r2SCAN predicts that CaF2-type PtAl₂ (+3% biaxial strain in the (110) plane) has a volume of 17.5 Å^3/atom. When unstrained PtAl2 (Fm-3m) is measured, the volume is 17.20 Å³/atom (diffraction).

r2SCAN gives AgRa2O3 in C2/m a volume of 19.7 Å^3/atom.

PBEsol predicts that K₂SnBr₆ in P1, triclinic has a volume of 37.6 Å^3/atom.

PET-OMAD-S (machine-learned potential) predicts that rock-salt NbC in Fm-3m (at 2.5 GPa) has a volume of 10.9 Å^3/atom. Measurements on NbC (Fm-3m) at ambient pressure find a volume of 11.16 Å³/atom (diffraction).

r2SCAN gives BaIn₂Pb₂ in I4/mmm, tetragonal a volume of 33.9 Å^3/atom.

PET-OMAD-S (machine-learned potential) predicts that B2 PdCu in Pm3̄m, cubic (-1.5% biaxial strain in the (110) plane) has a volume of 12.8 Å^3/atom. Experiment gives unstrained PdCu (Pm-3m) a volume of 13.34 Å³/atom (diffraction).

optB86b-vdW predicts that IrTeBr in Pmmn, orthorhombic has a volume of 25.7 Å^3/atom.

r2SCAN+rVV10 gives ZnSb in P4/nmm, tetragonal a volume of 23.0 Å^3/atom. As measured, ZnSb (Pbca) has a volume of 24.41 Å³/atom (diffraction).

r2SCAN+rVV10 predicts that MgHf₂N₃ in P3̄m1, trigonal has a volume of 11.2 Å^3/atom.

PBEsol gives TiGa2 in P6/mmm a volume of 15.3 Å^3/atom.

PBEsol gives Mg₂ZnIn in P4/mmm, tetragonal a volume of 19.9 Å^3/atom.

PBE predicts that K₂FeCl₆ in I4/mmm, tetragonal has a volume of 26.6 Å^3/atom.

r2SCAN gives AgTl₃Bi in Amm2, orthorhombic a volume of 28.3 Å^3/atom.

r2SCAN predicts that MgHfF₆ in R3̄, rhombohedral has a volume of 15.1 Å^3/atom.

r2SCAN gives Li₂(BF₄)F in C2/m, monoclinic a volume of 11.0 Å^3/atom.

MACE-MPA-0 (machine-learned potential) predicts that rutile SnO2 in P42/mnm (-0.5% biaxial strain in the (001) plane) has a volume of 12.5 Å^3/atom. When unstrained SnO2 (P42/mnm) is measured, the volume is 11.92 Å³/atom (diffraction).